First-principles data

When a neutral F interstitial defect (F(i)) in Bi2Sb2SeTe5 [C2/m, #12] (30 atoms per supercell, pure elements as reference) is calculated with PET-MAD-S 1.6+D3(BJ) (machine-learned potential), the formation energy is -2.26 eV.

When Pt4Pd4Mn [I4/mmm, #139] is calculated with r2SCAN, the plasma energy ħω_p is 5.44 eV, the root mean square (RMS) electron velocity on the Fermi surface is 4.10 ×10⁵ m/s, the resistivity–mean free path product (ρλ) is 8.27 ×10⁻¹⁶ Ω m², the plasma frequency along the direction where it is lowest is 5.36 eV, the largest principal value of ωp is 5.48 eV and the resistivity × MFP along the best axis is 8.25 ×10⁻¹⁶ Ω m².

When Y4GeSb2As [P2/m, #10] is calculated with r2SCAN+rVV10, the average atomic basin volume of yttrium from Bader analysis is 16.4 Å^3, the average atomic basin volume of germanium from Bader analysis is 35.4 Å^3, the average atomic basin volume of antimony from Bader analysis is 40.4 Å^3 and the average atomic basin volume of arsenic from Bader analysis is 34.7 Å^3.

When Ga3Cu2Y [C2/m, #12] is calculated with r2SCAN, the per-atom electron population of the occupied Y(4d) states is 2.1, the occupied Y 4d band center relative to the Fermi level is -2.42 eV, the per-atom electron population of the occupied Cu(3d) states is 9.7, the occupied Cu 3d band center relative to the Fermi level is -3.62 eV, the per-atom electron population of the occupied Ga(4s) states is 1.1 and the occupied Ga 4s band center relative to the Fermi level is -6.88 eV.

We ran PET-MAD-S 1.6+D3(BJ) (machine-learned potential) on AlAgTeSe [I212121, #24] and found that its G_VRH is 15.12 GPa, its E_VRH is 41.24 GPa, its frequency of the highest optical mode at Γ in the computed cell is 342.5 cm-1, its energy relative to the composition-weighted average of AgAlTe2 and AgAlSe2 in their I-42d forms is 13.11 meV per atom, its ν (Hill average) is 0.364 and its isotropic aggregate VP is 3.671 km/s.

When Cr2NiS4 [C2/m, #12] (calculated at 300 K) is calculated with r2SCAN, the percentage ratio of third-order to harmonic forces under classical thermal sampling is 17, the Γ_4ph as a percentage of Γ_total for heat-carrying phonons is 6 and the coherences' conductivity κC as a percentage of total lattice thermal conductivity is 3.

When Cr4ZnAgSe8 [F-43m, #216] (calculated at 600 K) is calculated with r2SCAN, the upper cut-off frequency enclosing 50% of the integrated spectral thermal conductivity κ(ω) for 100 nm grains is 43 cm-1 and the upper cut-off frequency enclosing 90% of the integrated spectral thermal conductivity κ(ω) for 100 nm grains is 123 cm-1.

When a neutral S vacancy in V2CS [R-3m] (28-atom cell, from the pure elements) is calculated with r2SCAN, the formation energy is 2.21 eV.

We ran r2SCAN on PtMg2 [Pnma, #62] and found that its absorption cross section per unit volume of a small sphere in water from 400 to 700 nm is 22 μm²/μm³ and its absorption cross section per unit volume of a small sphere in water from 700 to 1350 nm is 3.8 μm²/μm³.

When Sc3Cu2KSe6 [C2/m, #12] is calculated with r2SCAN, the E above hull is 13 meV per atom, the E_coh per atom is 4.47 eV atom⁻¹ and the crystal density is 4.49 g/cm³.

When RhHfSc2 [P4/mmm, #123] is calculated with r2SCAN, the V/N is 19.9 Å³/atom.

We ran r2SCAN on the (100) surface of YCo2Si2 [I4/mmm] (7.7 Å film) and found that its density of electronic states g(E) within roughly 0.2 eV on either side of the Fermi level is 0.755 states/eV per atom.

When AlGe2Si2As [P3m1, #156] is calculated with r2SCAN+rVV10, the compression modulus is 82 GPa.

We ran r2SCAN with hybrid band edges on an a-Al0.6Be0.4O1.3/4H-SiC stack (remark: a learned potential made the glass) and found that its valence band lineup (4H-SiC measured from Al0.6Be0.4O1.3) is 3.153 eV.

We ran HSE06 + SOC on positive charge carriers (holes) in USrBa2O6 [P21/c, #14] and found that its Seebeck coefficient at room temperature and a carrier concentration of 1e+18 cm⁻³ is 735 uV/K, its Seebeck coefficient at room temperature and a carrier concentration of 1e+19 cm⁻³ is 537 uV/K, its Seebeck coefficient at room temperature and a carrier concentration of 1e+20 cm⁻³ is 342 uV/K and its Seebeck coefficient at room temperature and a carrier concentration of 1e+21 cm⁻³ is 165 uV/K.

When N replacing O (NO) in ordered Sn0.5Ge0.5O2 [Cmmm, #65] (lattice site 4h, frac. coords 0.21 0 0.5, in the growth limit where the defect forms most readily) is calculated with r2SCAN with HSE06 band edges (remark: further charges may be stable), the energy of defect formation with the Fermi level at the gap centre is 2.77 eV.

We ran r2SCAN + SOC on pseudo-hollandite Cr5RbSe8 and found that its magnetocrystalline anisotropy constant is 0.035 MJ/m³, its E_MCA is 0.014 meV per magnetic atom and its spin contribution to the magnetization is 0.57 T.

When IrCuF6 [C2/c, #15] is calculated with r2SCAN, the electron effective mass along [001] is 2.5 m0, the me* along b is 5.9 m0 and the me* (⊥ bc) is 14 m0.

When CdTlN3O6 [R3] is calculated with SevenNet-l3i5 (machine-learned potential), the formation energy from the elements is -0.47 eV atom⁻¹.

We ran r2SCAN on ZnZrS3O12 [R3c, #161] (remark: has imaginary modes) and found that its most negative phonon frequency is -53 cm-1 and its phonon cutoff frequency is 1362 cm-1.

When CrWNb2 [P4/mmm, #123] is calculated with r2SCAN, the real part of the relative permittivity at 633 nm is 2.1 and the imaginary permittivity ε″ at 633 nm is 27.

When sanguite (CuKCl3) is calculated with r2SCAN, the V/N is 24.3 Å³/atom. Experiment gives CuKCl3 (P21/c) a volume of 24.06 Å³/atom (diffraction).

When CoSiF6 [R-3] is calculated with r2SCAN+U, the root-mean-square displacement of Co along one axis at 298 K is 0.082 Å, the root-mean-square displacement of Si along one axis at 298 K is 0.075 Å and the root-mean-square displacement of F along one axis at 298 K is 0.103 Å.

When a sheet of AlB3N2P2 [Cm] (1 layer) is calculated with HSE12 (remark: doubtful), the surface ionisation energy is 6.19 eV.